DFT results

## monoclinic Hf3Ni2Pt2As4 (Pm, #6)
HSE06 results
computed electronic band gap: 0.00 eV

## tetragonal CoAg3Zn4 (P4/mmm, #123)
HISS results
computed electronic band gap: 0.00 eV

## moncheite (platinum ditelluride), -0.8% biaxial strain in the (0001) plane
HSE06 results
computed electronic band gap: 0.00 eV
lab value: PtTe2 (layered 1T, P-3m1): band gap 0.5 eV (monolayer, scanning tunneling spectroscopy)

## n = 3 Ruddlesden-Popper Ca4Ti3O10
DD-r2SCANH results
computed electronic band gap: 4.61 eV

## trigonal Mo3S4Te2 (P3m1, #156), -1% biaxial strain in the (0001) plane
rev-vdW-DF2 results
computed electronic band gap: 0.00 eV

## hexagonal CeCdTl (P6_3/mmc, #194)
r²SCAN results
computed electronic band gap: 0.00 eV

## Sr2Pd6AlP (R-3m)
r²SCAN results
computed electronic band gap: 0.00 eV

## rhombohedral Co5Cu3 (R-3m, #166)
MVS results
computed electronic band gap: 0.00 eV

## monoclinic In3ZrSe6 (P2_1/m, #11)
HSE06 results
computed electronic band gap: 0.00 eV

## tetragonal Y2IrPdC (P4/mmm, #123)
HSE06 results
computed electronic band gap: 0.00 eV

## orthorhombic Rb2PtSb2 (Cmcm, #63)
HSE06 results
computed electronic band gap: 1.20 eV

## monoclinic SrLa2GeO6 (P2_1/c, #14), no spin
r2SCAN+U results
computed electronic band gap: 4.02 eV

## tetragonal gallium vanadate (GaVO4) (I4_1/a, #88)
PBEsol+U results
computed electronic band gap: 2.44 eV

## monoclinic MgBeCd4S6 (Cm, #8)
TASK results
computed electronic band gap: 3.40 eV

## orthorhombic ruthenium tetracarbonyl (RuC4O4) (Ibam, #72)
DD-RSH-CAM with spin-orbit coupling results
computed electronic band gap: 4.31 eV

## β-InSe (P63/mmc)
r2SCAN+rVV10 results
computed electronic band gap: 0.85 eV
lab value: band gap 1.34 eV (single crystal, 17 K, optical absorption edge)